Formula  Symmetry  System  lab value  Theory  Remark  Result
NbZr3CN3  Pmm2  -  -  DFT (PBEsol)  -  volume 11.7 Å³/atom
monoclinic Sn2CoFe  P2/m  (100) slab, terminated by a half layer of FeCo, with 3 Sn beneath  -  r2SCAN meta-GGA  -  moment within spheres of topmost atoms (Fe) 2.92 μB; moment within spheres of topmost atoms (Co) 1.78 μB
monoclinic Ga4InAsSb4  Cm  neutral Cu at an interstitial site (Cu_i), 30-atom supercell, referenced to the pure elements  -  vdW-DF-C09  doubtful: it includes the strain energy of another functional's geometry  formation energy 1.59 eV
epsilon-iron monosilicide  P2_13  -  smallest direct gap 0.08 eV (single crystal, 4.2 K, infrared reflectivity and THz spectroscopy)  HSE06+D3  -  theoretical least direct gap 0.44 eV
monoclinic Y3LuO6  C2  Y-on-Lu antisite defect (YLu), Wyckoff site 2a, (x, y, z) = (0, 0, 0), atomic chemical potentials minimizing the defect formation energy  -  r2SCAN with HSE06 band edges  further charges may be stable  formation energy with Fermi level in mid gap -0.09 eV
La2Fe2O3S2  I4/mmm  -  -  r2SCAN meta-GGA  -  nearest neighbours (Fe–O) 2.01 Å; nearest neighbours (La–O) 2.37 Å; nearest neighbours (Fe–S) 2.61 Å
monoclinic NpSrLi2F8  C2  -  -  r2SCAN+U  -  energy above hull 8 meV/atom; density 5.17 g/cm³
monoclinic Ni3CrP4  Pm  -  -  HSE06 hybrid DFT  -  theoretical band gap 0.00 eV
tetragonal Ni4PtCoMn4  P4/m  -  -  optB86b-vdW  not the ground state  magnetic moment 1.56 μB/atom
monoclinic BaAs2Sb  C2/m  -  -  DFT-LDA  -  lowest optical phonon at the zone centre (negative if imaginary) 29.19 cm⁻¹
Ba3CoMn2O9  C2/m  -  -  r2SCAN+U  without LO-TO splitting  highest zone-center phonon 705 cm-1
orthorhombic NiErSi3  Cmmm  (010) slab, terminated by 2 Si, with Ni beneath  -  r2SCAN meta-GGA  -  work function 5.36 eV
orthorhombic ScAsS3  Pnma  n-type conduction  -  HSE06 + spin-orbit coupling  -  Seebeck coefficient at 300 K (doping 1e+18 per cm³) -596 μV/K; Seebeck coefficient at 300 K (doping 1e+19 per cm³) -399 μV/K; Seebeck coefficient at 300 K (doping 1e+20 per cm³) -205 μV/K; Seebeck coefficient at 300 K (doping 1e+21 per cm³) -17 μV/K
La2HfVN5  Cmc21  -  -  r2SCAN meta-GGA  -  electron mass (along a) 0.38 m_e; electron mass (along c) 0.57 m_e; electron mass (along b) 1.9 m_e
CoSb2O6  P-31m  -  CoSb2O6 (P42/mnm): volume 11.14 Å³/atom (diffraction)  r2SCAN meta-GGA  -  volume 11.6 Å³/atom
tetragonal SnGa4Pd3La2  P-4m2  -  -  r2SCAN meta-GGA  -  states at the Fermi level per eV per atom of its element (La 5d) 0.88; states at the Fermi level per eV per atom of its element (La 4f) 0.085; states at the Fermi level per eV per atom of its element (Pd 4d) 0.22; states at the Fermi level per eV per atom of its element (Ga 4s) 0.044; states at the Fermi level per eV per atom of its element (Ga 4p) 0.48; states at the Fermi level per eV per atom of its element (Sn 5s) 0.040
monoclinic BiSb3Te3S3  Cm  p-type transport  -  HSE06 + spin-orbit coupling  -  highest power factor over relaxation time (with a coefficient of at least 100 microvolt per K, 300 K) 1.5 ×10¹⁰ W/(m K² s); highest power factor over relaxation time (with a coefficient of at least 100 microvolt per K, 600 K) 17 ×10¹⁰ W/(m K² s)
triclinic C19H14Cl2N2O  P-1  -  -  r2SCAN+rVV10  -  electron effective mass 8.50 m_e
1L GaS/NiTe2 interface  -  -  -  r2SCAN+rVV10 with HSE06 band edges  this method failed a lab check: a barrier's change between two contacts, against spectra  electron barrier 0.984 eV; hole barrier 2.29 eV
Nb4C3N  R-3m  -  -  r2SCAN meta-GGA  -  shear modulus 186 GPa; Young's modulus 465 GPa
rhombohedral SbAs3  R3m  -  -  r2SCAN+rVV10  -  shear modulus 28.9 GPa; Young's modulus 71.2 GPa; Poisson ratio 0.23; density 6.03 g/cm³; hydrostatic bulk modulus 34.6 GPa; universal anisotropy index 3.8
low quartz (silica)  -  S replacing O neighboring Cu at an interstitial site (S_O–Cu_i)  -  PBE0  S_O–Cu_i(+2) is lower with its parts further apart  transition level above valence band (+2/+1) 1.70 eV
monoclinic Pt3TiS3TeSe4  Cm  -  -  vdW-DF  -  density of states within about 0.4 eV of the Fermi level 0.202 states/eV per atom
beta-zinc pyrophosphate  C2/m  -  -  r2SCAN meta-GGA  -  mean distance from Zn to its 6 nearest neighbours 2.129 Å